1. Y3Pd2Zn (P4/mmm): PBEsol (remark: without LO-TO splitting) highest Γ-point phonon frequency 176 cm-1
2. In5PAsSb3 (Imm2): PET-OMAD-S (machine-learned potential) (remark: without LO-TO splitting) highest Γ-point phonon frequency 280 cm-1
3. h-BN (P6_3/mmc), under an applied pressure of 4 GPa: r2SCAN+rVV10 (remark: without LO-TO splitting) highest Γ-point phonon frequency 1380 cm-1; vs expt.: BN (hexagonal, P63/mmc) at ambient pressure: highest zone-centre phonon = 1370 cm⁻¹ (Lorentz oscillator parameters from literature infrared data)
4. α′-CoFe, biaxial ε_∥ = -3%, (111) plane: EAM (force field) (remark: without LO-TO splitting) highest Γ-point phonon frequency 335 cm-1